SrMg2Sb2 (P-3m1), -1% biaxial strain in the (0001) plane | DFT (PBEsol) | softest optical mode frequency at q = 0 (negative if unstable) 75.42 1/cm | average lattice thermal conductivity at room temperature 6.602 W/m-K | κL (⊥ c, 300 K) 6.568 W/m-K | lattice thermal conductivity in the c direction at room temperature 6.671 W/m-K | isotopically pure lattice thermal conductivity κ_pure at room temperature, averaged over x, y and z 6.704 W/m-K
Ti₂SbTe₂ (P3̄m1) | r2SCAN+D4 | density 6.08 g cm⁻³ | energy above the convex hull of competing phases 81 meV/atom | Fermi-level density of states 0.58 per eV per atom
Cs4BS2I3 (P-62m) | r2SCAN meta-GGA | formation energy per atom -1.46 eV/atom
2H-SnS₂ | PBE+D3(BJ) | incompressibility 36 GPa [experimental value: bulk modulus = 27.9 GPa]
Cr3O5 (C2/c) | DFT (PBE) | largest atom-resolved magnetic moment 2.05 Bohr magnetons | net magnetization 0.00 T | energy by which FM order is favored over the best competing order -1 meV per magnetic atom
C3Si5 (P-4m2) | DFT (PBEsol) | softest optical mode frequency at q = 0 (negative if unstable) 141.5 1/cm
ZnPdPt2O6 (Cmmm) | PBEsol, at 300 K with vibrations | V(300 K) from PBEsol including phonons 11.15 Å^3/atom
Nb₂Be₂Si (Fdd2) | r2SCAN meta-GGA | density 6.06 g cm⁻³ | energy above the convex hull of competing phases 51 meV/atom | cohesive energy (E_coh) 5.52 eV/atom | Fermi-level density of states 0.16 per eV per atom
L12 PtCu₃, +1.5% biaxial strain parallel to (111) | DFT (PBEsol) | a-axis length 3.688 Å | density 12.77 g cm⁻³ | mean nearest-neighbor separation 2.584 Å | shortest Cu–neighbor distance in the first coordination shell 2.584 Å | distance from copper to the furthest atom in its first coordination sphere 2.632 Å | (111) out-of-plane strain -1.300 % [experimental value: unstrained PtCu3 (cubic, Pm-3m): a = 3.717 Å]
RbNaTa₂O₆ (R3m) | DFT-LDA | volume 12.4 Å^3/atom
SiHMe2(OiPr), 250 °C | B3LYP-D3(BJ) | ETS on oxide 0.81 eV | energy change for the reaction on oxide -0.26 eV
tetragonal Pt₂Si | DFT-LDA | volume 15.0 Å^3/atom [experimental value: volume = 15.49 Å³/atom (diffraction)]
La₃Co₂Sn₄Sb₃ (Cmmm) | r2SCAN meta-GGA | density 7.64 g cm⁻³ | energy above the convex hull of competing phases 144 meV/atom | cohesive energy (E_coh) 4.12 eV/atom | Fermi-level density of states 0.39 per eV per atom
InGaN₂ (P3m1), constrained to the InAlN₂ lattice | DFT (PBEsol) | mean nearest-neighbor separation 1.970 Å | mean distance d_avg of the 4 nearest atoms from the Ga site 1.972 Å
HfZrN2 (C2/m), +2.4% biaxial strain in the (010) plane | MACE-MPA-0 (machine-learned potential) | E_strain 18.23 meV/atom | average in-plane stress (tensile positive) 9.871 GPa
Li₂ClBr (R3̄m), shear strain of +0.75% between the [11̄00] and [0001] directions | DFT (PBE) | total (electronic + ionic) dielectric constant 17.3
KCu4S3 (P4/mmm), no spin | r2SCAN meta-GGA | density 4.68 g cm⁻³ | cohesive energy (E_coh) 3.68 eV/atom | Fermi-level density of states 0.42 per eV per atom [experimental value: KCu4S3 (tetragonal, P4/mmm): density = 4.565 g/cm³ (X-ray density)]
ThPaPt₂P₂ (P6̄m2) | r2SCAN meta-GGA | density 12.88 g cm⁻³ | cohesive energy (E_coh) 6.43 eV/atom | Fermi-level density of states 0.744 per eV per atom
LiCaN (P4/nmm) | rev-vdW-DF2 | formation energy per atom -0.72 eV/atom [experimental value: LiCaN (Pnma): formation enthalpy = -217 kJ/mol, or -0.749 eV/atom (powder, high-temperature oxide melt drop solution calorimetry)]
Ba₆Pd₂Si (P6̄2m), wavelength: 633, thickness: 10 | DFT (PBEsol) | ⟨σ_abs⟩/V over the 700–1350 nm band for a small sphere in H₂O 7.3 μm² per μm³ | imaginary part of the interband dielectric function averaged over 800–2500 nm 21.8
Zr₅TiO₂ (P2₁) | r2SCAN meta-GGA | formation energy per atom -1.48 eV/atom
MgHgSeTe (R3m) | DFT (PBEsol) | formation energy per atom -0.60 eV/atom
Th2TiIr3Al8 (Cmcm) | r2SCAN meta-GGA | volume 17.5 Å^3/atom
LiMg₂In₂ (Cmcm), NSP calculation | r2SCAN meta-GGA | volume 21.5 Å^3/atom
Hf₂Ta₃C₅ (C2/m), neutral Ta vacancy defect (site 2 of 2), 30-atom supercell | DFT (PBE) | electronic DOS in a window of about ±0.4 eV centered on the Fermi energy 0.217 states/eV per atom
BiMg₂AlO₆ (R3) | DFT (PBEsol) | fully quasi-harmonic average linear thermal expansivity at room temperature using the PBEsol functional 8.5 ppm/K | magnitude ratio of negative to positive mode contributions to the CTE at room temperature (PBEsol) 0.0 %
BaCu₅Sb₃ (Cmcm) | r2SCAN meta-GGA | magnetization M 0.00 μ_B/atom
TiAl₂N₃ (Pmmn), (010) surface plane, 6.1 Å slab | PET-OMAD-S (machine-learned potential) | specific surface energy 1.52 J/m²
CaFe₃Ti₄O₁₂ (Im3̄) | DFT (PBE) | density 4.65 g cm⁻³ | energy above the convex hull of competing phases 118 meV/atom | cohesive energy (E_coh) 6.14 eV/atom
CuAl8 (I4/mmm) | r2SCAN meta-GGA | magnetization M 0.00 μ_B/atom
K₃Ir₄Sb₄ (I4̄3m) | r2SCAN meta-GGA | volume 24.2 Å^3/atom
hexagonal HfB₂, +0.8% biaxial strain parallel to (0001) | DFT (PBEsol) | softest optical mode frequency at q = 0 (negative if unstable) 447.6 1/cm